Simulation summary

As measured, BaGe4O9 (P3) has a volume of 13.17 Å³/atom (diffraction). r²SCAN predicts that trigonal BaGe4O9 (P321) has a V/N of 13 Å³ per atom.

r²SCAN gives tetragonal Ta3Ge(100) surface (I-4) (Ta-terminated, with Ta and TaGe beneath) a work function Φ of 3.8 eV.

r2SCAN+U predicts that FeAlO3 (Pna21) (at 300 K) has a phonon frequency below which 50% of the heat is carried of 81 1/cm and a phonon frequency below which 90% of the heat is carried of 194 1/cm.

MACE-MPA-0 (machine-learned potential) predicts that tetragonal NbWMn2 (P4/mmm) (P4/mmm order with 67% unlike pairs) has a V/N of 14 Å³ per atom.

r2SCAN with HSE06 band edges gives Y on Lu's site in LuY3O6 (C2) (site 2a at 0 0 0, in the growth that favours it most) (remark: further charges may be stable) a formation energy E_f of the defect with charge 0 for a Fermi level at the top of the valence band of -0.09 eV.

r²SCAN gives tetragonal MgHfRhIn (P4mm) an interband part of Im ε(ω) at a photon energy of 3 eV of 17 and an interband part of Im ε(ω) at a photon energy of 5 eV of 9.2.

r²SCAN predicts that tetragonal SrNiAl4Si2 (P4/mmm) has a real permittivity ε′ at 633 nm of 13 and an ε″(633 nm) of 23.

r2SCAN+rVV10 gives monoclinic K5SrNbP4 (Cc) a V/N of 31 Å³ per atom.

r²SCAN predicts that orthorhombic BiGe4Te5 (Immm) has a density ρ of 6.73 g/cm3, a formation energy with respect to competing phases of 146 meV/atom, an E_coh of 2.89 eV/atom and a density of states at the Fermi energy of 0.36 per eV per atom.

HSE predicts that rhombohedral Cs2Pb(OH)6 (R-3) has a computed band gap of 3.9 eV.

r²SCAN gives monoclinic BaBi(CO3)2 (C2/c) a Ba 5d PDOS at EF (states/eV/Ba atom) of 0.001, a Bi 6s PDOS at EF (states/eV/Bi atom) of 0.007, a Bi 6p PDOS at EF (states/eV/Bi atom) of 0.16, a C 2p PDOS at EF (states/eV/C atom) of 0.001 and an O 2p PDOS at EF (states/eV/O atom) of 0.003.

r²SCAN gives BaAu6Ga (R-3m) a Ba 5d PDOS at EF (states/eV/Ba atom) of 0.25, an Au 5d PDOS at EF (states/eV/Au atom) of 0.049, a Ga 4s PDOS at EF (states/eV/Ga atom) of 0.075 and a Ga 4p PDOS at EF (states/eV/Ga atom) of 0.31.

r2SCAN+rVV10 with HSE06 band edges gives a vacant S site (Va_S) in orthorhombic Sb2SeS2 (Pnma) (site 4c at 0.36 0.25 0.77) (remark: By its imaginary polar vibration the perfect crystal would distort at 0 K, and these numbers are for the undistorted form) a (2+/0) level relative to the valence band maximum of 0.07 eV, a (2+/0) level's depth below the conduction band minimum of 0.66 eV, a (0/-) level relative to the valence band maximum of 0.68 eV and a (0/-) level's depth below the conduction band minimum of 0.06 eV.

r2SCAN+rVV10 predicts that a neutral vacant Te site (Va_Te) in monoclinic In(TeO3)F (P21/c) (Te-rich) has a total magnetic moment change ΔM of 0.0 μ_B.

HSE predicts that monoclinic C12H8MnN4S2 (C2/c) has an electronic dielectric constant of 3.21, a n of 1.79, an optical birefringence of 0.322, a normal-incidence reflectivity from ε∞ of 0.081 and an αe of 31.9 Å³ per formula unit.

HSE gives Cl in an interstitial position (Cl_i) in glassy Hf0.3333O0.6667 (mean over sites, Fermi level at the valence band's top, against Cl2 molecules) (remark: this method failed its lab check; a learned potential made the glass) a formation energy E^f[X^q] at q = +1 of 0.12 eV, a formation energy E^f[X^q] at q = 0 of 2.14 eV and a formation energy E^f[X^q] at q = -1 of 3.34 eV.